| Compound | Symmetry | measured | Method | Remark | Result |
|---|---|---|---|---|---|
| Ba2Pd4InGe | P-3m1, No. 164 | - | r2SCAN | - | energy above the ground-state hull 63 meV/atom; atomization energy per atom 4.01 eV atom⁻¹; density of states at the Fermi level 0.51 per eV per atom; unrenormalised electronic heat capacity coefficient 9.68 mJ/(mol K²); density 7.42 g/cm³ |
| YAgAu2Zn2 | P-3m1 | - | r2SCAN | - | energy above the ground-state hull 1 meV/atom; atomization energy per atom 3.31 eV atom⁻¹; density of states at the Fermi level 0.37 per eV per atom; unrenormalised electronic heat capacity coefficient 5.22 mJ/(mol K²); density 10.76 g/cm³; formation energy E_f calculated with spin–orbit coupling (SOC) -0.526 eV atom⁻¹ |
| Ba2PtGa7 | P-4m2, No. 115 | - | r2SCAN | - | energy above the ground-state hull 43 meV/atom; atomization energy per atom 3.53 eV atom⁻¹; density of states at the Fermi level 0.44 per eV per atom; unrenormalised electronic heat capacity coefficient 10.3 mJ/(mol K²); density 7.22 g/cm³; formation energy E_f calculated with spin–orbit coupling (SOC) -0.561 eV atom⁻¹ |
| TaCo2Ni | I-4m2, No. 119 | - | r2SCAN | - | energy above the ground-state hull 39 meV/atom; atomization energy per atom 5.67 eV atom⁻¹; density of states at the Fermi level 0.51 per eV per atom; unrenormalised electronic heat capacity coefficient 4.76 mJ/(mol K²); density 12.23 g/cm³; formation energy E_f calculated with spin–orbit coupling (SOC) -0.160 eV atom⁻¹ |
| Sr2RhIrO8 | P-1, No. 2 | - | r2SCAN | - | S_vib(50 K) 22 J/(mol K); S_vib(100 K) 72 J/(mol K); S_vib(200 K) 172 J/(mol K); S_vib(298 K) 256 J/(mol K); S_vib(600 K) 436 J/(mol K); S_vib(1000 K) 582 J/(mol K) |
| MgRuZn6 | C2/m | - | r2SCAN | - | energy above the ground-state hull 79 meV/atom; atomization energy per atom 2.20 eV atom⁻¹; density of states at the Fermi level 0.27 per eV per atom; unrenormalised electronic heat capacity coefficient 5.04 mJ/(mol K²); density 7.52 g/cm³ |
| Cu7Ag | P4/mmm, No. 123 | - | r2SCAN | - | C_V at 50 K 54.4 J/(mol K); C_V at 100 K 130.4 J/(mol K); C_V at 200 K 177.6 J/(mol K); C_V at 298 K 188.8 J/(mol K); C_V at 600 K 196.8 J/(mol K); C_V at 1000 K 198.4 J/(mol K) |
| BaMgPd | P4/nmm, No. 129 | - | r2SCAN | - | energy above the ground-state hull 6 meV/atom; atomization energy per atom 3.11 eV atom⁻¹; density of states at the Fermi level 0.30 per eV per atom; unrenormalised electronic heat capacity coefficient 2.13 mJ/(mol K²); density 5.20 g/cm³ |
| antifluorite Mg2Ge | Fm-3m, No. 225 | density = 3.09 g/cm³ (cubic), bulk modulus = 54.6 GPa (single crystal, from measured single-crystal elastic constants), heat capacity = 69.62 J/(mol K) (300 K) | r2SCAN | - | V(300 K) 21.85 Å³/atom; mass density at room temperature 3.07 g/cm³; static bulk modulus B_0 56 GPa; bulk modulus of elasticity at 0 K 54 GPa; bulk modulus of elasticity at room temperature 53 GPa; Cp at room temperature 70.5 J/(mol K) |
| Pb2FeO5 | Cmcm, No. 63 | - | r²SCAN+U | - | energy above the ground-state hull 130 meV/atom; density of states at the Fermi level 0.27 per eV per atom; unrenormalised electronic heat capacity coefficient 5.12 mJ/(mol K²); density 7.64 g/cm³; formation energy E_f calculated with spin–orbit coupling (SOC) -1.109 eV atom⁻¹ |
| MgZn4Ge | F-43m | - | r2SCAN | - | energy above the ground-state hull 161 meV/atom; atomization energy per atom 1.84 eV atom⁻¹; density of states at the Fermi level 0.42 per eV per atom; unrenormalised electronic heat capacity coefficient 5.94 mJ/(mol K²); density 6.09 g/cm³ |
| Rh6Ge2Si | P-62m, No. 189 | - | r2SCAN | - | energy above the ground-state hull 71 meV/atom; atomization energy per atom 5.50 eV atom⁻¹; density of states at the Fermi level 0.81 per eV per atom; unrenormalised electronic heat capacity coefficient 17.19 mJ/(mol K²); density 10.41 g/cm³ |
| Y4Rh2Ag | R-3m, No. 166 | - | r2SCAN | - | energy above the ground-state hull 52 meV/atom; atomization energy per atom 4.91 eV atom⁻¹; density of states at the Fermi level 0.67 per eV per atom; unrenormalised electronic heat capacity coefficient 11.06 mJ/(mol K²); density 6.75 g/cm³ |
| YSc2Al3N6 | P3m1, No. 156 | - | r2SCAN | - | lowest optical phonon frequency at Γ (imaginary shown as negative) 104.9 cm^-1; direction-averaged CLTE at room temperature 9.117 10⁻⁶/K; mode-averaged Grüneisen parameter at room temperature 2.055; heat capacity at room temperature under constant pressure 225.2 J/(mol K); 298.15 K entropy 189.7 J/(mol K) |
| LuAgSn | P63mc, No. 186 | - | r2SCAN | - | energy above the ground-state hull 0.0 meV/atom; atomization energy per atom 4.03 eV atom⁻¹; density of states at the Fermi level 0.13 per eV per atom; unrenormalised electronic heat capacity coefficient 0.93 mJ/(mol K²); density 9.76 g/cm³; formation energy E_f calculated with spin–orbit coupling (SOC) -0.548 eV atom⁻¹ |
| AlB2-type TiB2 | P6/mmm, No. 191 | linear thermal expansion coefficient = 8 10⁻⁶/K, heat capacity = 10.58 cal/(mol K) (298 K), standard entropy = 28.5 J/(mol K) (298.15 K) | PBEsol | - | direction-averaged CLTE at room temperature 4.673 10⁻⁶/K; mode-averaged Grüneisen parameter at room temperature 1.285; heat capacity at room temperature under constant pressure 43.71 J/(mol K); 298.15 K entropy 27.210 J/(mol K) |
| amorphous Al78Hf22 oxide | - | - | r²SCAN+rVV10 | a learned potential made the glass | S_vib(300 K) 1.78 k_B per atom; ZPE 85.4 meV/atom |
| Pt3Sn with Ag substituted for 4 of the 15 Pt atoms | - | - | r2SCAN | it fails the test of stability | volume change vs. the unreacted elements -10.7 %; ΔH_f -0.304 eV/atom; formation energy relative to competing phases 0.085 eV/atom |
| MnB3 | C2/m, No. 12 | - | PBEsol+DMFT | - | electronic specific-heat coefficient γ 18.772 mJ/(mol K²) |
| MnAg2Au | I4/mmm, No. 139 | - | r2SCAN | - | energy above the ground-state hull 71 meV/atom; atomization energy per atom 3.20 eV atom⁻¹; density of states at the Fermi level 0.31 per eV per atom; unrenormalised electronic heat capacity coefficient 2.92 mJ/(mol K²); density 11.49 g/cm³; formation energy E_f calculated with spin–orbit coupling (SOC) -0.108 eV atom⁻¹ |
| BaYPt2 | P4/mmm | - | r2SCAN | - | energy above the ground-state hull 74 meV/atom; atomization energy per atom 5.43 eV atom⁻¹; density of states at the Fermi level 0.44 per eV per atom; unrenormalised electronic heat capacity coefficient 4.12 mJ/(mol K²); density 10.49 g/cm³; formation energy E_f calculated with spin–orbit coupling (SOC) -0.993 eV atom⁻¹ |
| amorphous Co65Nb20Fe15 | - | - | r2SCAN | a learned potential made the glass; some cells are partly ordered | S_vib(300 K) 3.72 k_B per atom; ZPE 34.7 meV/atom |
| WPt12Cu3 | P4/mmm, No. 123 | - | r2SCAN | - | energy above the ground-state hull 29 meV/atom; atomization energy per atom 5.67 eV atom⁻¹; density of states at the Fermi level 0.77 per eV per atom; unrenormalised electronic heat capacity coefficient 29.1 mJ/(mol K²); density 19.25 g/cm³; formation energy E_f calculated with spin–orbit coupling (SOC) -0.162 eV atom⁻¹ |
| Fe2IrAl3 | P4/mmm, No. 123 | - | PBEsol+DMFT | - | electronic specific-heat coefficient γ 27.684 mJ/(mol K²) |
| PmPd4Hg | F-43m | - | first-order quasi-harmonic phonons in HSE06 (with r²SCAN's k-mesh correction) | - | coefficient of linear thermal expansion α_L at room temperature, averaged over directions (HSE06 hybrid functional) 16.1 10⁻⁶/K; linear expansion coefficient α averaged over 300–1000 K with the HSE06 hybrid functional 16.4 10⁻⁶/K; Grüneisen γ (300 K, HSE06) 2.70; rate of pressure rise with temperature at constant volume (HSE06, 300 K) 5.96 MPa/K; K_R (300 K, HSE06) 116.8 GPa; constant-pressure heat capacity C_p at room temperature (HSE06) 151.8 J/(mol K) |
| NiInTeO6 | P42nm | - | r²SCAN+U | - | S_vib(50 K) 9.0 J/(mol K); S_vib(100 K) 36.9 J/(mol K); S_vib(200 K) 104.4 J/(mol K); S_vib(298 K) 163.8 J/(mol K); S_vib(600 K) 297.0 J/(mol K); S_vib(1000 K) 405.9 J/(mol K) |
| BaPd2Bi2 | P4/nmm, No. 129 | - | r²SCAN+rVV10 | - | energy above the ground-state hull 0.0 meV/atom; atomization energy per atom 3.94 eV atom⁻¹; density of states at the Fermi level 0.53 per eV per atom; unrenormalised electronic heat capacity coefficient 6.25 mJ/(mol K²); density 9.79 g/cm³; formation energy E_f calculated with spin–orbit coupling (SOC) -0.666 eV atom⁻¹ |
| Mg4Cu3AgSb4 | P-43m | - | PET-OMAD-S (machine-learned potential) | - | direction-averaged CLTE at room temperature 17.99 10⁻⁶/K; mode-averaged Grüneisen parameter at room temperature 1.845; heat capacity at room temperature under constant pressure 293.5 J/(mol K); 298.15 K entropy 427.2 J/(mol K) |
| Mg3In3Sn2 | Pmmm | - | r2SCAN | - | energy above the ground-state hull 83 meV/atom; atomization energy per atom 2.42 eV atom⁻¹; density of states at the Fermi level 0.38 per eV per atom; unrenormalised electronic heat capacity coefficient 7.28 mJ/(mol K²); density 5.67 g/cm³; formation energy E_f calculated with spin–orbit coupling (SOC) -0.063 eV atom⁻¹ |
| Cu6TaVS8 | P-4m2, No. 115 | - | r2SCAN | - | S_vib(50 K) 51 J/(mol K); S_vib(100 K) 152 J/(mol K); S_vib(200 K) 334 J/(mol K); S_vib(298 K) 470 J/(mol K); S_vib(600 K) 731 J/(mol K); S_vib(1000 K) 931 J/(mol K) |
| Am8Sb3O8 | C2/m, No. 12 | - | r2SCAN | - | energy above the ground-state hull 5 meV/atom; atomization energy per atom 5.14 eV atom⁻¹; density of states at the Fermi level 0.79 per eV per atom; unrenormalised electronic heat capacity coefficient 35.3 mJ/(mol K²); density 10.51 g/cm³; formation energy E_f calculated with spin–orbit coupling (SOC) -2.651 eV atom⁻¹ |
| Ba2AgPtO6 | I4/m, No. 87 | - | r2SCAN | - | C_V at 50 K 61 J/(mol K); C_V at 100 K 121 J/(mol K); C_V at 200 K 186 J/(mol K); C_V at 298 K 214 J/(mol K); C_V at 600 K 239 J/(mol K); C_V at 1000 K 246 J/(mol K) |